Simulation summary

Q: What does r2SCAN with HSE06 band edges give for Mg substituting for Al in tetragonal AgAl3As2Se2 [P-4m2] (site 2f at 0.5 0.5 0.26, in the growth that favours it most)?
A: The formation energy with Fermi level at valence band top (charge 0) is 1.64 eV and the formation energy with Fermi level at valence band top (charge -1) is 1.78 eV.

Task: estimate the DFT-r2SCAN result for orthorhombic NiZnSi [Pnma].
Answer: volume 13 Å³/atom

Task: estimate the DFT-r2SCAN result for tetragonal CaNi2Si2(103) [I4/mmm] (terminated by Ni over Si).
Answer: surface energy 1.3 J/m2

Task: estimate the DFT-r2SCAN result for YbAg [Pnma].
Answer: absorption of a small sphere in water (400 to 700 nm) 28 μm²/μm³ and absorption of a small sphere in water (700 to 1350 nm) 4.4 μm²/μm³

Q: What does DFT (LDA) give for tetragonal CaMnRhP2 [I-4m2] (-1% uniaxial strain along [100])?
A: The density of states within about 0.2 eV of the Fermi level is 0.436 states/eV per atom, the energy relative to the unstrained cell is 1.155 meV/atom and the uniaxial stress, positive in tension is -2.479 GPa.

Experimentally, InF3 (R-3c) has a volume of 15.19 Å³/atom (diffraction).
Q: What does DFT-r2SCAN give for cubic InF3 [Im-3]?
A: The volume is 16 Å³/atom.

Q: What does r2SCAN+rVV10 give for monoclinic RbHgSbSe3(001) [P21/c] (terminated by Hg over Se)?
A: The tensile surface stress averaged over directions is 0.2 N/m.

Q: What does DFT-r2SCAN give for orthorhombic RbPaIrO6 [Imma]?
A: The field gradient Vzz (Rb) is 0.23 ×10²¹ V/m², the field gradient's asymmetry (Rb) is 0.46, the quadrupole coupling size (Rb) is 0.732 MHz and the highest NQR line (Rb) is 0.379 MHz.

Q: What does DFT-r2SCAN give for amorphous W–Y–N (72 at.% W, 15 at.% Y and 13 at.% N) (remark: a learned potential made the glass; the alloy has partly unmixed)?
A: The density is 14.2 g/cm³.

Q: What does DFT-r2SCAN give for triclinic RaBr4 [P-1]?
A: The volume is 36 Å³/atom.

Q: What does r2SCAN+rVV10 give for amorphous Si66Zr22Al12 oxynitride with 66% N (remark: a learned potential made the glass)?
A: The harmonic heat capacity (100 K) is 0.179 J/(g K), the harmonic heat capacity (150 K) is 0.305 J/(g K), the harmonic heat capacity (200 K) is 0.417 J/(g K), the harmonic heat capacity (250 K) is 0.512 J/(g K), the harmonic heat capacity (300 K) is 0.590 J/(g K) and the harmonic heat capacity (400 K) is 0.704 J/(g K).

Q: What does r2SCAN+U give for Sr5Mn5O13 [P4/m]?
A: The highest mode slope is 8.6 cm-1/GPa, the highest mode Gruneisen parameter is 1.68, the least Gruneisen parameter of modes from 50 cm-1 is 0.76 and the bulk modulus is 132 GPa.

Task: estimate the Boltzmann equation in the hybrid HSE06 result for rhombohedral Y2Si7O2 [R-3m] (temperature: 300).
Answer: mean lattice thermal conductivity at 300 K by the Boltzmann equation in HSE06 18.18 W/(m K), lattice thermal conductivity in its worst direction at 300 K by the Boltzmann equation in HSE06 6.85 W/(m K), ratio of the best direction's lattice thermal conductivity to the worst's at 300 K by the Boltzmann equation in HSE06 3.48, mean width of the phonons, as a share of their frequency, at 300 K by the Boltzmann equation in HSE06 0.82 % and share of the lattice thermal conductivity that is tunnelling between modes at 300 K by the Boltzmann equation in HSE06 2.22 %

Task: estimate the r2SCAN+rVV10 result for Im-3m Cs(100) on Pnma SrNbO3(010).
Answer: work of separation 0.66 J/m², shortest distance across 3.07 Å and contact potential 0.04 eV

Q: What does PBEsol+DMFT at 600 K with a fixed double counting give for nickeline (NiAs) [P63/mmc]?
A: The magnetic ions' share of the states at the poorer edge of the gap by DMFT, taken as 0 if there is no gap or a wide band sets it is 0.00 %.

Task: estimate the DFT-r2SCAN result for tetragonal Sc4ZrRh [P4/mmm].
Answer: mean Bader basin volume (Sc) 16.6 Å³, mean Bader basin volume (Zr) 35.2 Å³ and mean Bader basin volume (Rh) 29.4 Å³

Q: What does r2SCAN and r2SCAN+rVV10 give for orthorhombic BaSrMgSbP [Cmc21] (remark: signs depend on the cell's orientation)?
A: The Pockels coefficient (r33) is 4.51 pm/V, the Pockels coefficient (r42) is -1.02 pm/V, the Pockels coefficient (r13) is -0.62 pm/V, the Pockels coefficient (r51) is -0.38 pm/V and the Pockels coefficient (r23) is 0.35 pm/V.

Q: What does DFT-r2SCAN give for pyroxene-type BiGaO3?
A: The vibrational free energy (50 K) is 59 meV/atom, the vibrational free energy (100 K) is 56 meV/atom, the vibrational free energy (200 K) is 43 meV/atom, the vibrational free energy (298 K) is 22 meV/atom, the vibrational free energy (600 K) is -79 meV/atom and the vibrational free energy (1000 K) is -269 meV/atom.

Task: estimate the DFT-r2SCAN result for cubic CrFe3 [Pm-3n].
Answer: interband ε2 (0.5 eV) 30, interband ε2 (0.75 eV) 33, interband ε2 (1 eV) 24, interband ε2 (1.25 eV) 28, interband ε2 (1.5 eV) 46 and interband ε2 (2 eV) 32

Task: estimate the HISS result for Ba3NiRu2Ir3As6 [F222].
Answer: computed band gap 0.0 eV

Q: What does r2SCAN shifted to the HSE06 gap + spin-orbit coupling give for orthorhombic RbPb2F5 [Immm]?
A: The refractive index at 589 nm (along a) is 1.80, the refractive index at 589 nm (along b) is 1.77 and the refractive index at 589 nm (along c) is 1.79.

Q: What does r2SCAN+rVV10 give for triclinic Cu2IBr4 [P1]?
A: The states at Fermi level with spin-orbit coupling is 0.26 per eV per atom.

Task: estimate the r2SCAN+U and HSE06 result for monoclinic Sr8V6O19 [C2].
Answer: strongest infrared line 378 cm-1, strongest infrared line's intensity 3329 km/mol, total infrared intensity 40514 km/mol and highest polar longitudinal frequency 879 cm-1

Task: estimate the DFT-r2SCAN result for tetragonal PrFeGe3 [I4mm].
Answer: bulk modulus 87 GPa